crystal; space group; system; method; remark; result; observed
Ca2Pd3AgAl4; P-4m2; -; DFT-r2SCAN; -; "E_hull 76 meV per atom; E_coh per atom 4.03 eV/atom; electronic DOS g(E_F) 0.48 per eV per atom; bare linear specific-heat coefficient γ_b 11.2 mJ/(mol K²); volumetric mass density 5.29 g/cc"; -
LaY2Rh2; Cmcm; -; DFT-r2SCAN; -; "E_hull 64 meV per atom; E_coh per atom 5.29 eV/atom; electronic DOS g(E_F) 0.68 per eV per atom; bare linear specific-heat coefficient γ_b 8.00 mJ/(mol K²); volumetric mass density 6.81 g/cc"; -
CsBF4; Pnma; -; DFT-r2SCAN; -; "vib. entropy (50 K) 39.6 J/(mol K); vib. entropy (100 K) 82.8 J/(mol K); vib. entropy (200 K) 139.2 J/(mol K); vib. entropy (298 K) 180.0 J/(mol K); vib. entropy (600 K) 265.2 J/(mol K); vib. entropy (1000 K) 336.0 J/(mol K)"; -
CaMnTeO6; P312; -; r2SCAN+U; -; "vib. entropy (50 K) 7.2 J/(mol K); vib. entropy (100 K) 31.5 J/(mol K); vib. entropy (200 K) 90.9 J/(mol K); vib. entropy (298 K) 147.6 J/(mol K); vib. entropy (600 K) 277.2 J/(mol K); vib. entropy (1000 K) 385.2 J/(mol K)"; -
ordered Ti0.5Zr0.5WSi; I4mm; -; PBEsol+DMFT; -; coefficient of the T-linear term in the electronic heat capacity 3.627 mJ/(mol K²); -
CoFeS3; Cmc21; -; DFT-r2SCAN; -; "E_hull 118 meV per atom; E_coh per atom 4.07 eV/atom; electronic DOS g(E_F) 0.25 per eV per atom; bare linear specific-heat coefficient γ_b 2.95 mJ/(mol K²); volumetric mass density 5.23 g/cc"; -
YNbP2; R-3m; on the lattice of YHfP2; PBEsol+DMFT; -; coefficient of the T-linear term in the electronic heat capacity 4.680 mJ/(mol K²); -
Ca3MgAg; P21/m; -; DFT-r2SCAN; -; "E_hull 69 meV per atom; E_coh per atom 2.28 eV/atom; electronic DOS g(E_F) 0.73 per eV per atom; bare linear specific-heat coefficient γ_b 8.60 mJ/(mol K²); volumetric mass density 2.57 g/cc"; -
Rh6Zn5In; Immm; -; DFT-r2SCAN; -; "E_hull 4 meV per atom; E_coh per atom 3.99 eV/atom; electronic DOS g(E_F) 0.42 per eV per atom; bare linear specific-heat coefficient γ_b 11.9 mJ/(mol K²); volumetric mass density 10.59 g/cc"; -
zircon (ZrSiO4); -; -; DFT-PBEsol; -; "mean linear thermal expansivity at 300 K 2.745 ×10⁻⁶ K⁻¹; Grüneisen γ(300 K) 0.702; constant-pressure heat capacity at 300 K 100.98 J/(mol K); entropy at 298.15 K 86.40 J/(mol K)"; linear thermal expansion coefficient = 4.5 10⁻⁶/K (zircon, 298 to 1273 K, mean), Grüneisen parameter = 0.99 (zircon, from thermal expansion, bulk modulus and specific heat, from elastic constants), heat capacity = 98.4 J/(mol K) (zircon, 298 K), standard entropy = 84.026 J/(mol K) (single crystal, 298.15 K)
hexagonal molybdenum monophosphide (MoP); -; uniaxially strained by +1.6% along [1-100]; PBEsol+DMFT; -; coefficient of the T-linear term in the electronic heat capacity 2.094 mJ/(mol K²); MoP (P-6m2): Sommerfeld coefficient = 2.38 mJ/(mol K²) (from the heat capacity, on a single crystal)
Sc3Sb2Se; Immm; -; DFT-r2SCAN; -; "E_hull 20 meV per atom; E_coh per atom 4.63 eV/atom; electronic DOS g(E_F) 0.37 per eV per atom; bare linear specific-heat coefficient γ_b 5.22 mJ/(mol K²); volumetric mass density 5.32 g/cc; formation energy per atom including spin-orbit coupling -1.350 eV/atom"; -
a-Sn20.1Si7.2Mg6.8Ga1.8O64.1; -; -; r2SCAN+rVV10; a learned potential made the glass; "vibrational entropy at 300 K 2.16 k_B per atom; E_ZPE 76.8 meV per atom"; -
La2MgPd4Si3; P-4m2; -; DFT-r2SCAN; -; "E_hull 32 meV per atom; E_coh per atom 4.89 eV/atom; electronic DOS g(E_F) 0.42 per eV per atom; bare linear specific-heat coefficient γ_b 10.0 mJ/(mol K²); volumetric mass density 7.13 g/cc"; -
Cr3Fe; Cmcm; (001)-plane biaxial strain: -2.4%; PBEsol+DMFT; -; coefficient of the T-linear term in the electronic heat capacity 43.80 mJ/(mol K²); -
Ta2Mo3N5; P-6m2; -; PBEsol+DMFT; -; coefficient of the T-linear term in the electronic heat capacity 12.18 mJ/(mol K²); -